DFT results

| Compound | Symmetry | System | experiment | Functional | Remark | Result |
|---|---|---|---|---|---|---|
| monoclinic InNbO4 | - | In-on-Nb antisite defect | - | r2SCAN with HSE06 band edges | further charges may be stable | zero-phonon energy for electron capture at a centre of charge -1 3.17 eV; reorganisation energy λ for electron capture by a centre of charge -1 0.98 eV; ⟨ħω⟩ (e⁻ capture, initial q = -1) 50 meV; lower limit of the Huang-Rhys parameter for electron capture at q = -1 19.6; configuration-coordinate crossing-point barrier for electron capture by the -1 charge state 1.23 eV; vertical emission energy for radiative electron capture by the -1 state 2.19 eV |
| BiMg2O2(PO4) | Cmcm | - | - | r2SCAN shifted to the HSE06 gap | - | refractive index na at 589 nm 1.87; refractive index for 589 nm light polarised parallel to the b-axis 1.82; refractive index along the c axis at 589 nm 1.90 |
| YRhGa | Pnma, no. 62 | (100)-oriented surface, Y-terminated, with Ga beneath | - | DFT (r2SCAN) | - | work function Φ 2.80 eV |
| Y5AgAl2 | I4/mcm, no. 140 | - | - | DFT (r2SCAN) | - | optical dielectric constant (real part, 633 nm) -8.2; dielectric loss factor ε″ at 633 nm wavelength 9.9 |
| LaBiAl2O6 | R3, no. 146 | (2-1-13)-oriented surface | - | DFT (r2SCAN) | - | γ_surf 1.29 J/m² |
| AgCdInS3 | Cm | - | - | r2SCAN+rVV10 | - | stiffness matrix element C46 -5.7 GPa |
| CsSnGaF6 | P1, no. 1 | ε_[001] = -2.4%, uniaxial | - | DFT (PBEsol) | - | volume 18.0 A^3/atom |
| LaZn4 | Cmcm | (100) surface, 6.2 Å film | - | r2SCAN+SOC | - | calculated band gap 0.00 eV |
| delafossite CuAlO2 | R-3m, no. 166 | - | - | DFT (r2SCAN) | - | average Bader charge of Cu 0.57 e; average Bader charge of Al 2.59 e; average Bader charge of O -1.58 e |
| ZrSi5C3Ge3 | P3m1 | - | - | DFT (r2SCAN) | - | volume 14.9 A^3/atom |
| LiCuGa2Se4 | I-42m, no. 121 | - | - | DFT (r2SCAN) | - | conduction-band effective mass parallel to the ab plane 0.16 mₑ; c-axis electron effective mass 0.19 mₑ |
| denningite-type CuMnTe4O10 | - | - | - | r2SCAN+U | - | average Bader charge of Cu 1.26 e; average Bader charge of Mn 1.59 e; average Bader charge of Te 2.39 e; average Bader charge of O -1.24 e |
| Rb3La2AcTe6 | C2/m, no. 12 | - | - | hybrid DFT (HSE06) | - | calculated band gap 2.34 eV |
| YBi2O4Cl | P4/mmm, no. 123 | - | optical gap 2.5 eV (from a Tauc plot that assumes an indirect gap, at an unstated temperature, by diffuse reflectance, on a powder) | hybrid DFT (HSE06) | - | calculated band gap 2.40 eV |
| BaSrBi2O6 | P21, no. 4 | temp. 300 K | - | DFT (r2SCAN) | - | lattice thermal conductivity (kL) 1.5 W/m·K; lattice thermal conductivity without isotope scattering 1.5 W/m·K; phonon thermal conductivity κph in grains of size 100 nm 1.3 W/m·K; lattice contribution to the thermal diffusivity 0.68 mm²/s; constant-volume heat capacity 2.25 MJ/(m³ K); heat-capacity-weighted mean anharmonic linewidth relative to frequency (%) 5.4 |
| CsRh2P2 | I4/mmm, no. 139 | - | - | DFT (r2SCAN) | - | magnetic moment 0.00 μB per atom |
| ZrTaFe2 | Fm-3m, no. 225 | - | - | r2SCAN with spin–orbit coupling | - | μ_orb of Fe (spins ∥ c) 0.035 Bohr magnetons; orbital moment μL of Fe for spins parallel to the a axis 0.029 Bohr magnetons |
| half-Heusler TaCoSn | F-43m, no. 216 | - | - | DFT (r2SCAN) | - | energy above the hull (EAH) 0.0 meV/atom; E_coh 5.56 eV/atom; crystal density 11.48 g/cm^3; formation energy per atom including spin-orbit coupling -0.246 eV/atom |
| K5Bi2F12 | C2/m, no. 12 | - | - | hybrid DFT (HSE06) | - | calculated band gap 0.14 eV |
| Mg3ZnIn2 | Ibam | - | - | DFT (r2SCAN) | - | reflectance (λ = 450 nm) 80 %; reflectance (λ = 550 nm) 78 %; reflectance (λ = 633 nm) 75 %; reflectance (λ = 650 nm) 75 % |
| AgCoPO4 | P-1, no. 2 | - | - | r2SCAN+U | - | stiffness matrix element C11 109 GPa; stiffness matrix element C12 56.8 GPa; stiffness matrix element C13 55.4 GPa; stiffness matrix element C22 225 GPa; stiffness matrix element C23 101 GPa; stiffness matrix element C33 177 GPa |
| V2CoIrSi2 | Pm, no. 6 | - | - | DFT (r2SCAN) | - | average Bader charge of V 1.24 e; average Bader charge of Co -1.04 e; average Bader charge of Ir -2.00 e; average Bader charge of Si 0.28 e |
| La3Au3Bi4 | I-43d, no. 220 | (211)-oriented surface, Bi-terminated, with La beneath, from the bulk band edges | - | hybrid DFT (HSE06) | - | conduction band minimum below the vacuum level 3.41 eV |
| VAgAu4 | Pmmm, no. 47 | - | - | DFT (r2SCAN) | - | stiffness matrix element C11 140 GPa; stiffness matrix element C12 138 GPa; stiffness matrix element C13 116 GPa; stiffness matrix element C22 159 GPa; stiffness matrix element C23 130 GPa; stiffness matrix element C33 175 GPa |